DFT results

PBEsol run on bismuth nickelate (BiNiO3) [R3c] finished: V/N = 11.1 Å^3/atom
r2SCAN run on CaAgF6 [C2/m] finished: effective mass of conduction electrons along a direction inclined 6° to the reciprocal lattice vector a* = 1.2 m0, electron effective mass at 6° from the c axis = 1.9 m0, electron effective mass along b = 4.8 m0
r2SCAN run on TaPd5As [P4/mmm] finished: magnitude of CQ(As) = 68.3 MHz, highest As NQR frequency = 34.2 MHz
r2SCAN run on Cu2ZnGeTe4 [I-42m], (111) surface finished: E_surf = 0.41 J/m²
r2SCAN run on TiWO4 [P2_1] finished: formation enthalpy = -2.62 eV per atom
HSE06+BSE run on C6H16B2Cl4N2 [P-1], +4.5% biaxial strain in the (001) plane, other dimensions held finished: EB of the lowest-lying direct exciton = 1.819 eV, spectral position of the lowest-energy bright exciton = 5.896 eV, refractive index at 589 nm including excitonic effects = 1.666
r2SCAN run on TiNi2ZnAl4 [I4/mmm] finished: Al-site Vzz = 1.94 ×10²¹ V/m², electric field gradient asymmetry η at the aluminum nucleus = 0.48, magnitude of CQ(Al) = 6.87 MHz, highest Al NQR frequency = 1.98 MHz
r2SCAN run on CaGa2Bi [P4/mmm] (remark: metallic, and in good metals electrons carry most of the heat) finished: Pugh ratio (K/G) = 2.94, vl = 3.05 km s⁻¹, transverse sound velocity = 1.48 km s⁻¹, mean sound velocity vm = 1.66 km s⁻¹, Debye temperature TD = 171 K, minimum lattice contribution to the thermal conductivity = 0.40 W/(m·K)
r2SCAN run on Ir2ZrAl [I4/mmm] finished: modulus of rigidity = 103 GPa, Young's modulus E = 268 GPa, Poisson's ratio = 0.30, mass per unit volume = 13.2 g/cm^3, hydrostatic bulk modulus = 227 GPa, universal anisotropy index (5G_V/GR + KV/KR − 6) = 0.51
r2SCAN run on Sc0.75V0.25N [Fm-3m], random solid solution finished: average Sc–N nearest-neighbor distance = 2.22 Å, average V–N nearest-neighbor distance = 2.17 Å
PET-OMat-S+D3(BJ) (machine-learned potential) run on In3AsSb2 [Pmm2] finished: average lattice thermal conductivity at 300 K = 6.496 W/(m·K), isotropic average of the lattice thermal conductivity tensor at 300 K in the absence of isotopic disorder = 6.514 W/(m·K)
r2SCAN run on Cu2ZnSiTe4 [Ama2] finished: median optical excitation energy = 3.633 eV, energy relative to the ordered I-42m structure = 3.580 meV atom⁻¹
r2SCAN run on CuScS2 [C2/m] finished: r2SCAN band gap without spin-orbit coupling = 1.21 eV; vs lab value: CuScS2 (P3m1): band gap = 1.8 eV (optical absorption)
HSE06+D3(BJ) run on HfSnSe2Te2 [P3m1], at p = 3 GPa finished: theoretical energy gap = 0.00 eV
r2SCAN+rVV10 run on C24H14 [P21/c] finished: distance between the nearest carbon and hydrogen atoms = 1.08 Å, shortest C–C bond length = 1.37 Å
r2SCAN run on LiCd2GaO4 [I-4] finished: energy above hull (E_hull) = 64 meV atom⁻¹, cohesive energy = 3.91 eV per atom, mass per unit volume = 5.74 g/cm^3
r2SCAN run on EuB2S4 [P21/c] finished: Pugh ratio (K/G) = 1.82, vl = 4.83 km s⁻¹, transverse sound velocity = 2.72 km s⁻¹, mean sound velocity vm = 3.03 km s⁻¹, Debye temperature TD = 341 K, minimum lattice contribution to the thermal conductivity = 0.82 W/(m·K)
HSE06 run on Ta2NbO7F [Cmmm], (100)-oriented surface, 2 O termination above Ta2NbO3F, from the bulk band edges finished: surface IP = 8.35 eV
HSE06 + spin-orbit coupling run on BiAlTeO6 [P312], electrons finished: thermoelectric power at 300 K and a carrier density of 1e+18 cm⁻³ = -449 μV/K, thermoelectric power at 300 K and a carrier density of 1e+19 cm⁻³ = -257 μV/K, thermoelectric power at 300 K and a carrier density of 1e+20 cm⁻³ = -108 μV/K, thermoelectric power at 300 K and a carrier density of 1e+21 cm⁻³ = -38 μV/K
r2SCAN+rVV10 run on ZrCu4Ag [F-43m], (110)-oriented surface finished: work function = 4.56 eV
r2SCAN run on Y6Sc2Ag [P42/mnm] finished: magnetic moment per atom = 0.00 μB/atom
HSE06 run on RbTl2SmBr6 [R3] (remark: 4f levels left out) finished: theoretical lowest direct bandgap = 4.88 eV
r2SCAN run on ordered Hf0.5Zr0.5Fe2 [F-43m] finished: shortest Fe–Fe bond length = 2.49 Å, distance between the nearest hafnium and iron atoms = 2.93 Å, distance between the nearest zirconium and iron atoms = 2.93 Å
r2SCAN run on Ba2EuNpO6 [P21/c] finished: Eu magnetic moment = 6.28 Bohr magnetons, Np magnetic moment = 1.50 Bohr magnetons
r2SCAN run on Zr2TiZnN [P4/mmm] finished: maximum ρλ over the transport axes = 22.3 ×10⁻¹⁶ Ω m², spin polarization of the current = -60 %
r2SCAN run on Mg8Rh [I4/mmm] finished: maximum ρλ over the transport axes = 16.1 ×10⁻¹⁶ Ω m²
r2SCAN+rVV10 run on Ba2BiInSe5 [Cmc2_1] finished: static dielectric constant ε0 = 22.5
PET-OMat-S (machine-learned potential) run on Zn7S3Te4 [Imm2], under +3% shear between [001] and [100] finished: E_strain = 2.392 meV atom⁻¹, shear stress τ = 1.011 GPa
r2SCAN+rVV10 run on BaSr2Pd [Cmcm] finished: ħω_p (intraband, unscreened) = 1.93 eV, smallest eigenvalue of the unscreened plasma frequency tensor = 1.83 eV, lowest bulk plasmon energy = 5.81 eV, plasmonic FOM (−Re ε/Im ε) at 633 nm = 0.65, αs (opaque sample) = 43 %, luminous transmittance T_lum for a 10 nm thin film = 48 %
r2SCAN run on Lu7Ni2Te2 [Imm2] finished: total spin magnetization with SOC = 0.82 μB per formula unit
r2SCAN run on LuWO4Cl [P-1] finished: average Lu vibrational frequency ωav = 125 cm^-1, average W vibrational frequency ωav = 206 cm^-1, average O vibrational frequency ωav = 459 cm^-1, average Cl vibrational frequency ωav = 170 cm^-1
r2SCAN+rVV10 run on Ge(BF4)2 [C2] finished: modulus of rigidity = 15.4 GPa, Young's modulus E = 38.7 GPa, Poisson's ratio = 0.26, mass per unit volume = 3.20 g/cm^3, hydrostatic bulk modulus = 25.8 GPa, universal anisotropy index (5G_V/GR + KV/KR − 6) = 0.97